Calculated properties

La3CrWO6S3 (P63/m), T/K = 300 by r2SCAN -> median mean free path (MFP) of heat-conducting phonons 21 nm, median vg (heat carriers) 2.6 km s⁻¹, median heat-carrier lifetime 7.9 ps
NiF3 (R-3) by r2SCAN -> modulus of rigidity (G) 49 GPa, Young's modulus of elasticity 116 GPa
C10H12I4N2Pb (P21/c) by r2SCAN+rVV10 -> single-crystal elastic constant C46 -0.4 GPa
Y3BiO7 (P-1), Bi vacancy, site 1b at 0 0 0.5 by r2SCAN with HSE06 band edges -> zero-phonon line energy E_ZPL for capture of a hole by the defect with charge -2 1.67 eV, lattice relaxation energy for hole capture by the -2 charge state 0.70 eV, ΔEb (classical, nonradiative hole capture, q = -2) 0.33 eV, peak emission energy Eem for hole capture at charge -2 (if radiative) 0.96 eV
ScRh2In (P4/mmm) by r2SCAN -> bulk resistivity times mean free path along the axis where the product is largest 57.7 ×10⁻¹⁶ Ω m²
SrP(10-10) (P-62m)/BAs(110) (F-43m) by r2SCAN+rVV10 -> interfacial work of separation 1.46 J/m², shortest nearest-neighbor distance across the interface 2.04 Å, interface dipole Δ -2.46 eV
RbSnH (P21/m) by PBEsol (remark: doubtful) -> average high-frequency dielectric constant 9.221, n∞ (orientational average) 3.037
Hf2ZrNi4As4 (Pm) by r2SCAN -> single-crystal elastic constant C46 -1.4 GPa
Ca2PI (R-3m) by r2SCAN+rVV10 -> calculated electronic band gap 1.90 eV
MgMn4O4F6 (P1) by r2SCAN+U -> average Bader volume of Mg 4.8 Å³, average Bader volume of Mn 8.0 Å³, average Bader volume of O 12.8 Å³, average Bader volume of F 14.0 Å³
Fe3Rh (Fm-3m) by r2SCAN -> absorption cross section per particle volume (C_abs/V) for a small sphere immersed in water, 400 to 700 nm 14 μm²/μm³, absorption cross section per particle volume (C_abs/V) for a small sphere immersed in water, 700 to 1350 nm 4.4 μm²/μm³
HfZr2Rh2CuAl3 (Amm2) by r2SCAN -> shortest Cu–Al distance 2.49 Å, shortest Rh–Al distance 2.71 Å, shortest Hf–Rh distance 2.75 Å, shortest Zr–Rh distance 2.77 Å
BaMgAsBr (P4/nmm) by r2SCAN -> softest optical mode frequency at q = 0 (negative if unstable) 43.84 cm^-1, average high-frequency dielectric constant 6.219, n∞ (orientational average) 2.494
K2MgHfS4 (P2/m) by r2SCAN -> energy separation ΔE to the next valence band 0.01 eV
BiZnPTe (R-3m), -0.5% biaxial strain in the (0001) plane by r2SCAN+D3(BJ) -> calculated minimum direct band gap 0.785 eV
MgSc2O4 (Fd-3m) by PBEsol -> softest optical mode frequency at q = 0 (negative if unstable) 127.5 cm^-1, mean phonon thermal conductivity κph at a temperature of 300 K 21.30 W m⁻¹ K⁻¹, directionally averaged lattice thermal conductivity at 300 K without isotope scattering 21.45 W m⁻¹ K⁻¹
C3H10Mn2N2Se2 (Cmc21) by r2SCAN+rVV10 -> maximum sphere-projected spin moment 4.01 μ_B, mean spin-splitting energy over the uppermost 1 eV of the occupied bands 0.001 eV, splitting between spin-up and spin-down bands averaged over the bottom 1 eV of empty states 0.003 eV, energy change from the most favourable altermagnetic order to the most favourable competing order 0.2 meV per magnetic atom
Ti4Mn2O (Fd-3m) by r2SCAN -> density ρ 5.61 g/cm³, atomization energy per atom 4.93 eV/atom, total density of states (TDOS) at EF 0.63 per eV per atom
LaAu9Ga3 (C2/m) by r2SCAN -> bulk resistivity times mean free path along the axis where the product is largest 19.1 ×10⁻¹⁶ Ω m²
Li3FeF6 (Pna21) by r2SCAN+U -> depth of the other spin channel's band edge below the valence band maximum 0.74 eV, energy of the other spin channel's band edge above the conduction band minimum 3.93 eV
Ti4CoCu3 (I4mm), (001) in-plane biaxial strain of +0.8% by HSE06 -> calculated electronic band gap 0.00 eV
CaPtN (P42/mmc), +1.5% biaxial strain in the (110) plane by PET-MAD-S 1.6 (machine-learned potential) (remark: without LO-TO splitting) -> highest optical phonon frequency at Γ 864 cm^-1
Ba2SrSnN (P4/mmm) by r2SCAN+rVV10 -> principal EFG component Vzz at the Ba site -23.3 ×10²¹ V/m², EFG asymmetry (Ba) 0.26, magnitude of the Ba quadrupole coupling constant 133 MHz, max. NQR freq. (Ba) 67.3 MHz, principal EFG component Vzz at the Sr site -17.3 ×10²¹ V/m², EFG asymmetry (Sr) 0.13
ordered HfSe1.5S0.5 (P-3m1), T/K = 300 by r2SCAN+rVV10 -> lattice thermal conductivity along the a axis 10 W m⁻¹ K⁻¹, lattice contribution to the b-axis thermal conductivity 10 W m⁻¹ K⁻¹, lattice thermal conductivity along the c axis 2.3 W m⁻¹ K⁻¹
Bi3ScS6 (R-3) by HSE06 + spin-orbit coupling -> Seebeck coefficient at zero doping and T = 900 K 88 μV/K
KLu(CO3)2 (C2/c) by r2SCAN -> heat of formation -2.29 eV/atom
LiLaS2 (P21/c), T/K = 300 by r2SCAN -> lattice thermal conductivity (kL) 1.6 W m⁻¹ K⁻¹, lattice contribution to thermal conductivity in the isotopically pure limit 1.6 W m⁻¹ K⁻¹, phonon thermal conductivity κph in grains of size 100 nm 1.2 W m⁻¹ K⁻¹, thermal diffusivity α (lattice only) 0.95 mm²/s, isochoric volumetric heat capacity 1.70 MJ/(m³ K), heat-capacity-weighted anharmonic linewidth-to-frequency ratio in percent 6.6
IrPt (P4/nmm) by MS-PBEl -> DOS within ~0.4 eV of EF 1.121 states/eV per atom
MgW6O12 (R-3) by r2SCANh -> calculated electronic band gap 2.17 eV
BaSrLiRuO6 (F-43m) by r2SCAN+rVV10 -> DOS within ~0.2 eV of EF 0.552 states/eV per atom
Ag4AuSb (Pm) by HSE06 -> bandgap calculated with spin–orbit coupling (SOC) 0.00 eV
HgF (I4/mmm) by r2SCAN+rVV10 -> mean atomic volume 17.8 Å³ per atom; vs experiment: volume = 18.25 Å³/atom (diffraction)